DFT results

orthorhombic TiMnSi (titanium manganese silicide) (Pnma) by r²SCAN → net magnetic moment μ 0.00 Bohr magnetons per atom
L12 VPd$_3$, +1% biaxial strain parallel to (001) by r²SCAN → net magnetic moment μ 0.35 Bohr magnetons per atom
tetragonal Ti-Au-Ag compound Ti$_2$Au$_3$Ag (P4mm), same cell size and shape as Sc$_2$Au$_3$Ag by LDA → net magnetic moment μ 0.07 Bohr magnetons per atom
fct CoPt, -1.5% biaxial strain parallel to (001) by PBEsol → net magnetic moment μ 1.08 Bohr magnetons per atom; vs expt.: unstrained CoPt (P4/mmm): net moment 1.2 μB/atom
orthorhombic ZrTi$_2$Cr$_3$Ge$_3$ (zirconium titanium chromium germanide) (Amm2) by r²SCAN → net magnetic moment μ 0.62 Bohr magnetons per atom
Zr5B4 (R-3m) by r²SCAN → net magnetic moment μ 0.00 Bohr magnetons per atom
cubic Li-Mg-In compound Li$_2$MgIn (Fm-3m) by r²SCAN → net magnetic moment μ 0.00 Bohr magnetons per atom
monoclinic Nb$_3$S$_4$ (niobium sulfide) (C2/m) by r²SCAN → net magnetic moment μ 0.00 Bohr magnetons per atom